Calculated properties

Formula & Space group & System & measured & Functional & Remark & Result \\
\hline
monoclinic GeMg$_{2}$O$_{6}$Sn & No. 8 & (1+1) SL & - & GGA-PBE & doubtful: it includes the strain energy of another functional's geometry & enthalpy of formation -1.94 eV per atom \\
orthorhombic B$_{2}$Fe & No. 62 & - & - & r²SCAN & - & D$_{calc}$ 6.06 g/cc; cohesive energy E$_{c}$ 5.82 eV per atom \\
monoclinic BaKNbO$_{4}$ & No. 8 & - & - & DD-r2SCANH with spin-orbit coupling & - & calculated energy gap 4.29 eV \\
AgMnF3 & Cmcm & start: HSE06 & - & spin-polarised G0W0 from HSE06 (with PBE+U's spin-orbit coupling added) & - & fundamental gap from one-shot GW on top of HSE06 including spin–orbit effects 4.55 eV; energy separation between spin-up and spin-down conduction band minima from one-shot GW on HSE06 with spin-orbit interaction 0.00 eV \\
tetragonal ordered AuGa$_{0.5}$Al$_{1.5}$ & No. 122 & - & - & r²SCAN & - & total solar absorptance of a smooth, flat surface 30 %; −ε′/ε″ (633 nm) 1.01; reflectivity at 633 nm 59 %; visible light transmittance of a film 10 nm thick 56 %; polarization contrast in reflectance at 633 nm 2 points; ω$_{p}$,mid/ω$_{p}$,max (principal values) 0.96 \\
NaCo2InS4 & P-3m1 & - & - & r²SCAN & - & E(trial's own order) − E(lowest order found, collinear or not) 3.5 meV per magnetic atom; energy gain of noncollinear order at fixed geometry 3.3 meV per magnetic atom; angle between the closest noncollinear magnetic moments 120 degrees; stabilisation energy of non-collinear magnetic order with respect to the lowest-energy collinear order 2.8 meV per magnetic atom; stabilisation energy of non-coplanar magnetic order with respect to the lowest-energy planar or collinear order 0.0 meV per magnetic atom; energy of the FM state above the lowest magnetic order (collinear or noncollinear) 118 meV per magnetic atom \\
orthorhombic AsBrSn$_{2}$ & No. 31 & freestanding sheet, 2-layer-thick film & - & rev-vdW-DF2 & - & cleavage energy 0.30 J m-2 \\
tetragonal S$_{5}$Sc$_{4}$Tb & No. 87 & - & - & PBEsol with the coupling to phonons & - & γ 20.97 mJ/(mol K²) \\
monoclinic AgAu$_{2}$Bi$_{2}$K$_{3}$ & No. 12 & - & - & r2SCAN+rVV10 & - & tensile modulus 31 GPa \\
orthorhombic Al$_{3}$AuMg$_{2}$ & No. 63 & - & - & r²SCAN & - & hyperbolic bandwidth 0.00 eV; C* value in CIELAB colour space 1; L* colour parameter 90; a* 0.00; CIE b* 1; lowest principal plasma energy 5.63 eV \\
cubic ClF$_{3}$Rb$_{4}$ & No. 221 & - & - & PET-OMAD-S (machine-learned potential) & - & K$_{0}$ 24 GPa \\
rhombohedral Ge$_{2}$O$_{3}$ & No. 148 & - & - & r2SCAN+rVV10 & - & D$_{calc}$ 4.86 g/cc; formation energy with respect to competing phases 105 meV atom⁻¹; cohesive energy E$_{c}$ 4.94 eV per atom \\
anti-NiAs-type NNb & - & - & - & r²SCAN & - & resistivity–mean free path product in the basal plane 28.54 10⁻¹⁶ Ω m²; c-axis resistivity–mean free path product 20.09 10⁻¹⁶ Ω m² \\
monoclinic BaN$_{4}$SnZn$_{3}$ & No. 8 & - & - & HSE & - & calculated smallest direct band-gap energy E$_{g}$,dir 1.53 eV \\
Au5Sn & R32 & +0.8% uniaxial strain along [0001] & unstrained Au5Sn (R32): volume = 17.88 Å³/atom (diffraction) & MACE-MPA-0 (machine-learned potential) & - & atomic volume 19.0 Å^3/atom \\
β-Ag$_{2}$Te & - & temperature: 300, doping: 20 & - & r2SCAN with spin-orbit coupling & - & conductivity effective mass at an electron concentration of 10²⁰ cm⁻³ and 300 K 0.30 m0; power factor S²σ at optimal electron doping at 300 K for a relaxation time of 10 fs 4.5 μW/(cm K²); n-type PF_max (best axis, 300 K, τ = 10 fs) 4.9 μW/(cm K²); p-type conductivity mass at 300 K and a doping level of 10²⁰ cm⁻³ 0.46 m0; maximum p-type power factor at 300 K (τ = 10 fs) 5.6 μW/(cm K²); maximum p-type power factor along the best axis at 300 K (τ = 10 fs) 9.7 μW/(cm K²) \\
rhombohedral Br$_{6}$Se$_{3}$W & No. 148 & - & - & HSE & - & calculated smallest direct band-gap energy E$_{g}$,dir 0.98 eV \\
tetragonal Ge$_{3}$NiP$_{4}$ & No. 121 & - & - & r²SCAN & - & enthalpy of formation -0.17 eV per atom \\
triclinic BaNaO$_{4}$V & No. 2 & - & - & r2SCAN+U & - & calculated energy gap 4.31 eV \\
Cs2AgPCl6 & Fm-3m & - & - & GLLB-SC & - & calculated energy gap 1.68 eV \\
antifluorite Li$_{2}$Te & - & [111] axis strained uniaxially by +2.4% & - & HSE & - & calculated direct band gap 3.812 eV \\
orthorhombic BaGe & No. 63 & - & - & GGA-PBE & - & net magnetic moment μ 0.00 μ_B/atom \\
rock-salt TaC & Fm-3m & +1.6% biaxial strain in the (001) plane & - & DFT-LDA & without LO-TO splitting & ω$_{max}$(Γ) 590 cm-1 \\
tetragonal Ba$_{2}$Ge & No. 136 & - & - & GGA-PBE & - & net magnetic moment μ 0.00 μ_B/atom \\